Calculated properties

According to HSE06, cubic TaRuP (F-43m) has a calculated direct gap E$_{g}$^dir of 2.29 eV. Experiment gives BiOF (P4/nmm) a band gap of 3.6 eV (matlockite (PbFCl) type). According to HSE06, zavaritskite (bismuthyl fluoride) (P4/nmm) has a calculated direct gap E$_{g}$^dir of 4.53 eV. According to HSE06, tetragonal LiAlS$_{2}$ (lithium aluminum disulfide) (I-42d) has a calculated direct gap E$_{g}$^dir of 4.60 eV, a mass density of 2.05 g/cc and a signed distance to the hull of all other phases (positive above) of -82 meV/atom. According to HSE06, orthorhombic Pb$_{2}$DyTaO$_{6}$ (Pnma) (remark: 4f levels left out) has a calculated direct gap E$_{g}$^dir of 3.97 eV. At the r²SCAN level, LiMgBO3 (C2/c) shows a calculated direct gap E$_{g}$^dir of 5.70 eV. At the HSE06 level, monoclinic ordered Hg$_{0.5}$Zn$_{0.5}$F$_{2}$ (P2/c) shows a calculated direct gap E$_{g}$^dir of 3.97 eV. At the HSE06 level, trigonal TlPd$_{2}$S$_{3}$ (P-3m1) shows a calculated direct gap E$_{g}$^dir of 1.10 eV. According to HSE06, orthorhombic Li$_{2}$PdCl$_{4}$ (Cmce) has a calculated direct gap E$_{g}$^dir of 3.16 eV, a mass density of 3.01 g/cc and a signed distance to the hull of all other phases (positive above) of 29 meV/atom. According to HSE06, orthorhombic LaThTaO$_{6}$ (Cmc2$_{1}$) has a calculated direct gap E$_{g}$^dir of 4.91 eV. At the HSE06 level, rhombohedral LuAuO$_{2}$ (R-3m) shows a calculated direct gap E$_{g}$^dir of 3.55 eV. According to HSE06, tetragonal MnAgAs (P4/nmm) has a calculated direct gap E$_{g}$^dir of 0.84 eV. According to HSE06, hexagonal Mn$_{2}$CrSe$_{3}$ (P6$_{3}$/mcm) has a calculated direct gap E$_{g}$^dir of 1.05 eV. At the HSE06 level, BaDy2PdO5 (P4/mbm) (remark: 4f levels left out) shows a calculated direct gap E$_{g}$^dir of 4.15 eV. According to HSE06, orthorhombic Cd$_{4}$BeTe$_{5}$ (Imm2) has a calculated direct gap E$_{g}$^dir of 1.78 eV. At the HSE06 level, Li2GaBSe4 (I-4) shows a calculated direct gap E$_{g}$^dir of 3.47 eV and a mass density of 4.12 g/cc. According to HSE06, wolframite-type scandium orthotantalate has a calculated direct gap E$_{g}$^dir of 5.83 eV. At the HSE06 level, tetragonal BaNiSi$_{2}$O$_{6}$ (I4/mmm) shows a calculated direct gap E$_{g}$^dir of 3.95 eV. At the HSE06 level, orthorhombic CaB$_{2}$O$_{4}$ (calcium metaborate) (Aea2) shows a calculated direct gap E$_{g}$^dir of 7.29 eV. According to r2SCAN+rVV10, monoclinic Li$_{2}$Si$_{5}$O$_{11}$ (C2) has a calculated direct gap E$_{g}$^dir of 6.04 eV. According to HSE06, rhombohedral ordered In$_{0.5}$Al$_{0.5}$Sb (R3m) has a calculated direct gap E$_{g}$^dir of 1.17 eV. According to HSE06, arsenopyrite-type rhodium diphosphide (P2$_{1}$/c) has a calculated direct gap E$_{g}$^dir of 1.16 eV. According to HSEsol, orthorhombic K$_{2}$CuBi (Cmcm) has a calculated direct gap E$_{g}$^dir of 1.55 eV, a mass density of 4.37 g/cc and a signed distance to the hull of all other phases (positive above) of 23 meV/atom. According to r2SCAN+U, monoclinic KScV$_{3}$O$_{5}$ (P2/m) has a calculated direct gap E$_{g}$^dir of 1.70 eV. As measured, MgSc2Se4 (Fd-3m) has an optical gap of 2.3 eV (a weak edge, below a stronger one near 2.8 eV, at 295 K, from a Tauc plot of absorption, on a powder). At the HSE06 level, spinel magnesium scandium selenide shows a calculated direct gap E$_{g}$^dir of 2.02 eV.